RbPaBr5 (C2/c, monoclinic) / r2SCAN+rVV10 / mean atomic volume: 36 Å³ per atom
MgZnGa2 (Cmcm, orthorhombic) / r²SCAN / lightness in the CIE L*a*b* color space: 90 / color coordinate a*: -2 / CIELAB b*: -2 / colour coordinate C* (CIELAB): 3
Si1−xGex (x = 0.755) (Fd-3m, cubic), configurationally random alloy / HSE / bandgap Eg (VBM → CB at L): 1.09 eV
Y2GeTaN5 (Cmc21, orthorhombic), free holes / HSE06+SOC / Seebeck coefficient α for a doping density of 1e+18/cm³ at 300 K: 468 μV/K / Seebeck coefficient α for a doping density of 1e+19/cm³ at 300 K: 274 μV/K / Seebeck coefficient α for a doping density of 1e+20/cm³ at 300 K: 112 μV/K / Seebeck coefficient α for a doping density of 1e+21/cm³ at 300 K: 46 μV/K
Rb2Sr(CO3)2 (R-3m, rhombohedral) / HSE / theoretical electronic band gap: 6.0 eV
theta-Al2O3 (C2/m, monoclinic), uniaxial [100] strain of +2.4% / r²SCAN / mean atomic volume: 9 Å³ per atom; vs experiment: unstrained Al2O3 (C2/m): volume = 9.37 Å³/atom (diffraction)
Y2Ge2O7 (C2/m) / GGA-PBEsol (remark: doubtful: two programs disagree under PBEsol) / lowest ω_opt(Γ) (< 0 if imaginary): 17.38 1/cm
C3H4N2OS (P21/c, monoclinic) / r2SCAN+rVV10 / density-of-states mass of conduction electrons: 4.4 mₑ / Nc at 300 K: 2.3e+20 per cm³ / spacing of the two lowest CBs: 0.00 eV / valence-band hole effective mass: 14 mₑ / density of states effective mass of holes: 11 mₑ / NV (300 K): 8.9e+20 per cm³